DFT results

formula & space group & system & functional & remark & result & measured \\
\hline
LaTl$_{5}$Te$_{4}$(010) surface & C2/m & 4.6 Å film & PBEsol & - & CBM depth below vacuum 3.40 eV & - \\
CuSbTeO$_{6}$ & P$\bar{3}$1c & - & HSE06 & - & calculated energy band gap 0.13 eV & - \\
Ti$_{6}$Ge$_{5}$ & Ibam & Va$_{Ti}$[0] defect, site 8g at 0 0.31 0.25, Ti-rich & r2SCAN & - & defect formation enthalpy ΔH$_{f}$ 2.11 eV & - \\
SrNb2O4 & Pbcm & F on O's site, site 4d at 0.49 0.85 0.25, in the growth that favours it most & r²SCAN with HSE06 band edges & - & formation energy E$_{f}$ of the defect with charge -1 for a Fermi level at the top of the valence band 2.49 eV & - \\
BaPt$_{4}$Si$_{4}$ & I4/m & - & r2SCAN & - & bare conduction-electron plasma energy E$_{p}$ 2.54 eV; unscreened plasma energy (minimum over polarisation directions) 2.47 eV; position of the lowest plasmon resonance 13.86 eV; solar-weighted absorptance of an optically thick sample 57 %; T$_{lum}$ (film thickness 10 nm) 30 %; spectral extent of optical hyperbolicity 0.00 eV & - \\
W2TiMoS8 & Pmm2 & - & LDA & doubtful: it includes the strain energy of another functional's geometry & E$_{form}$ -1.17 eV/atom & - \\
Y$_{6}$Co$_{2}$Au & Immm & - & r2SCAN & - & plasma energy ħω_p 1.64 eV; root mean square (RMS) electron velocity on the Fermi surface 1.90 ×10⁵ m/s; product of resistivity and mean free path 37.1 ×10⁻¹⁶ Ω m²; minimum plasma energy ħω_p 1.48 eV; maximum plasma energy ħω_p 1.87 eV; resistivity–mean free path product along the best axis 28.6 ×10⁻¹⁶ Ω m² & - \\
BaMg$_{2}$Ge$_{2}$ & I4/mmm & Va$_{Ge}$[0] defect, Ge-rich & r2SCAN & - & defect formation enthalpy ΔH$_{f}$ 1.59 eV & - \\
TiTaO$_{4}$ & Cmmm & - & r2SCAN & the magnetic order is undecided & max. atomic moment 0.61 Bohr magnetons; saturation magnetization 0.00 T; abs((N_↑ − N_↓)/(N_↑ + N_↓)) at E$_{F}$ 0.00 %; FM stabilisation energy against the most favourable competing order -2 meV per magnetic atom & - \\
KSbI$_{4}$ & C2/m & - & SevenNet-0+D3(BJ) (machine-learned potential) & - & volume 42.3 Å³/atom & - \\
La$_{2}$Pt$_{3}$GaSn$_{4}$ & P$\bar{4}$m2 & - & r2SCAN & - & density of states at the Fermi level 0.35 per eV per atom & - \\
amorphous Hf$_{0.5}$Sc$_{0.5}$O$_{1.07}$N$_{0.46}$ on top of GaN & - & - & r2SCAN & a learned potential made the glass & density of the insulating layer 6.903 g/cm^3; ε$_{∞}$ of the gate dielectric 5.098 & - \\
YInI$_{6}$ & - & Y$_{In}$[0] defect in a sheet, 32-atom cell, from the pure elements & WC & doubtful: it includes the strain energy of another functional's geometry & defect formation enthalpy ΔH$_{f}$ -3.99 eV & - \\
InAl2NAs2 & Imm2 & - & HSE06 & - & volume 19.6 Å³/atom & - \\
a-GeSbTe (atomic ratio Ge:Sb:Te = 31:11:58) & - & - & r²SCAN with HSE06's shift & a learned potential made the glass; this method failed a lab check: Tauc gap, between like materials & calculated Tauc bandgap E$_{g}$ 0.477 eV & - \\
zirconium disulfide & R$\bar{3}$m & - & rVV10 & without LO-TO splitting & highest Γ-point phonon frequency 311 cm⁻¹ & ZrS2 (1T trigonal (phase I), P-3m1): highest zone-centre phonon 332.7 cm⁻¹ (powder, Raman scattering) \\
Ta$_{2}$IrSe$_{6}$ & C2/m & - & r²SCAN+rVV10 & metallic, and in good metals electrons carry most of the heat & Pugh ratio (K/G) 1.80; speed of sound (longitudinal) 2.89 km/s; transverse speed of sound 1.63 km/s; average sound velocity 1.82 km/s; Debye temperature (Θ$_{D}$) 192 K; lower limit of lattice thermal conductivity 0.43 W/(m·K) & - \\
ScPS4 & - & Ti substituting for Sc in a sheet, 1 in 6 & PBEsol & - & ΔE$_{sub}$ 1.68 eV & - \\
Be$_{2}$SnGeP$_{4}$ & I$\bar{4}$ & Mn$_{Sn}$ defect, in the growth that favours it most & r²SCAN with HSE06 band edges & - & formation energy E$_{f}$ of the defect with charge -1 for a Fermi level at the top of the valence band 1.92 eV; formation energy E$_{f}$ of the defect with charge -2 for a Fermi level at the top of the valence band 3.03 eV & - \\
Ac$_{4}$N$_{2}$O$_{3}$ & C2/m & - & PBEsol & - & E$_{form}$ -2.27 eV/atom & - \\
Y$_{2}$PtSi$_{3}$ & P6/mmm & - & r2SCAN & - & zz component of the Si electric-field-gradient tensor in its principal axis system -1.41 ×10²¹ V/m² & - \\
BiMnPaO6 & P312 & - & HSE06 & - & calculated minimum vertical gap between the valence and conduction bands 1.78 eV; calculated E$_{g}$ (with SOC) 1.65 eV & - \\
CsKNbSe$_{2}$S & C2/m & - & HSE06 & - & calculated energy band gap 1.74 eV & - \\
CsNaInBi & R3m & - & r2SCAN & - & volume 42.1 Å³/atom & - \\